Compound, Space group, Case, Functional, Remark, Result, experimental value
monoclinic YTa3N6, P21/m, interstitial Na (Na(i)), r2SCAN, may include the filling of a band, voltage on addition of one Na atom -2.79 V, -
monoclinic AuV3O6, P21, -, r2SCAN+U, -, mean atomic volume 12.5 Å³ per atom, -
monoclinic Sc2CrMn3, C2, -, r2SCAN, -, largest spin magnetic moment in an atom-centered sphere 3.58 μ_B, -
CsCl-type NiAl, -, -, rev-vdW-DF2, -, C33 214 GPa; C44 117 GPa; C66 117 GPa, C44 = 112.1 GPa (single crystal)